First-principles data

At the r²SCAN+SOC level, p-type conduction in La₃Ga₃Al₂SnO₁₄ (P321) shows a Seebeck coefficient at 600 K (doping 1e+18 per cm³) of 797 μV/K, a Seebeck coefficient at 600 K (doping 1e+19 per cm³) of 599 μV/K, a Seebeck coefficient at 600 K (doping 1e+20 per cm³) of 401 μV/K and a Seebeck coefficient at 600 K (doping 1e+21 per cm³) of 204 μV/K.

According to r²SCAN with HSE06 band edges, the H interstitial in SrZr₆O₂F₂₂ (P6₃mc) (under the most favorable growth conditions for the defect) (remark: The perfect crystal gains by a distortion that a defect or a carrier set off in another calculation, so it is probably unstable at 0 K, and these numbers are for the undistorted form) has a formation energy with Fermi level in mid gap of -0.30 eV.

According to r2SCAN, Sr₂CaRhO₆ (P2₁/c) (temperature: 600 K) has a median free path (heat carriers) of 12 nm, a median speed (heat carriers) of 2.9 km/s and a median lifetime (heat carriers) of 3.3 ps.

According to r2SCAN, La₂Pt₂Zn (P4/mbm) has an absorption of a small sphere in water (400 to 700 nm) of 18 μm²/μm³ and an absorption of a small sphere in water (700 to 1350 nm) of 6.4 μm²/μm³.

At the r2SCAN level, MnS2 (Fd-3m) shows a field gradient Vzz (Mn) of -0.59 ×10²¹ V/m², a field gradient's asymmetry (Mn) of 0.00, a quadrupole coupling size (Mn) of 4.73 MHz, a highest NQR line (Mn) of 1.42 MHz, a field gradient Vzz (S) of -2.28 ×10²¹ V/m² and a field gradient's asymmetry (S) of 0.00.

According to r²SCAN+rVV10, CuSe2O5 (C2/c) (at 300 K) has a frequency below which heat is carried (50%) of 46 cm-1 and a frequency below which heat is carried (90%) of 277 cm-1.

At the r2SCAN level, YVFe₁₀Co (Imm2) shows an electrons per atom (filled shells, Co 3d) of 7.8 and a band centre from the Fermi level (filled shells, Co 3d) of -2.50 eV.

At the r²SCAN+D3(BJ) level, C₄H₁₂F₄O₂Se₂Sn₂ (P1̄) (at 4 gigapascals) shows a change in volume of -16.56 %.

According to r²SCAN+U, Sr₂CrSbO₆ (I4/m) (remark: without LO-TO splitting) has a highest zone-center phonon frequency of 795 cm-1.

At the r²SCAN+rVV10 level, a neutral vacant Cu site in Tb₈Cu₃Te₁₆ (P1) (remark: 4f moments left out) shows a change of the net moment by a vacancy of 0.00 μB.

At the r2SCAN level, HfCoSi (Cmcm) shows a reflectance (450 nm) of 42 %, a reflectance (550 nm) of 47 %, a reflectance (633 nm) of 53 % and a reflectance (650 nm) of 54 %.

At the r2SCAN level, BaMg₂InGa (I4mm) shows an elastic constant (C11) of 79.5 GPa, an elastic constant (C12) of 11.5 GPa, an elastic constant (C13) of 25.6 GPa, an elastic constant (C33) of 64.5 GPa, an elastic constant (C44) of 32.7 GPa and an elastic constant (C66) of 25.9 GPa.

According to r2SCAN, a germanium–silicon divacancy (Va(Ge)–Va(Si)) in zinc blende SiGe (long-range-ordered alloy) (remark: v_Ge–v_Si can rearrange into a lower defect; v_Ge(-1) can rearrange into a lower defect) has a binding energy (positive if they attract) (v_Ge(-1) + v_Si(-1) → v_Ge–v_Si(-2)) of 1.71 eV.

According to r²SCAN with HSE06 band edges, substitutional Sc on the Mg site in Mg₂Pt₃O₈ (C2/m) (in equilibrium with the host's decomposition products) has a formation energy with Fermi level at valence band top (charge +1) of 0.08 eV, a formation energy with Fermi level at valence band top (charge 0) of 2.08 eV and a formation energy with Fermi level at valence band top (charge -1) of 4.30 eV.

At the r2SCAN level, Gd6Al9SiO23N (C2) shows a formation energy of -3.4 eV/atom.

According to r2SCAN, HgCd3Se2Te2 (Cmm2) has a formation energy of -0.5 eV/atom.

At the r2SCAN level, CaLa₂Ni₂ (P4/mbm) shows a colour CIELAB (L*) of 82, a colour CIELAB (a*) of -3, a colour CIELAB (b*) of 6 and a colour CIELAB (C*) of 7.

At the r²SCAN+rVV10 with HSE06 band edges level, monolayer WS2 on Rh(110) (remark: this method failed a lab check: a barrier's change between two contacts, against spectra) shows an electron barrier of 0.925 eV and a hole barrier of 1.141 eV.

According to r2SCAN, a (100) slab of Mn₂Co₃Si (Cmmm) has a surface energy of 2.3 J/m2.

At the r2SCAN level, La₂MoO₆ (I4₁/acd) shows a volume of 15 Å³/atom. In the lab, La2MoO6 (I-42m) shows a volume of 14.85 Å³/atom (diffraction).

According to r²SCAN+rVV10, the Al₄C₃ (0001) [R3̄m]/MgAl₂C₂ (0001) [P3̄m1] interface has a work of separation of 2.95 J/m², a shortest distance across of 2.11 Å and an interface dipole of -0.263 eV.

According to HSE06, amorphous Si₀.₄₉Ta₀.₄₅Al₀.₀₆O₂.₁₉₅ (remark: a learned potential made the glass) has a theoretical gap with tail states of 5.021 eV.

According to r²SCAN+rVV10, Cs₂RbOCl (Cmcm) has a field gradient Vzz (Cs) of 14.5 ×10²¹ V/m², a field gradient's asymmetry (Cs) of 0.21, a quadrupole coupling size (Cs) of 1.21 MHz, a highest NQR line (Cs) of 0.257 MHz, a field gradient Vzz (Rb) of -13.0 ×10²¹ V/m² and a field gradient's asymmetry (Rb) of 0.64.

At the r2SCAN level, Mn₃Co₄Ge (I4/mmm) shows a net magnetic moment of 1.6 μB/atom.